{"compound": "PdIn", "space_group": "Pm-3m", "method": "DFT-r2SCAN", "average Bader volume of Pd [Å3]": 18.5, "average Bader volume of In [Å3]": 16.4}
{"compound": "ZnSnO3", "space_group": "I4/mcm", "method": "DFT-PBEsol", "calculated direct band gap [eV]": 0.615, "measured": "ZnSnO3 (R-3): optical gap 3.7 eV (at an unstated temperature, by optical absorption)"}
{"compound": "Co6Sn2B", "space_group": "Fm-3m", "system": "(100) surface", "method": "DFT-r2SCAN", "workfunction [eV]": 4.39}
{"compound": "Ti3S5", "space_group": "C2/c", "method": "MACE-MPA-0 (machine-learned potential)", "enthalpy of formation [eV per atom]": -1.33}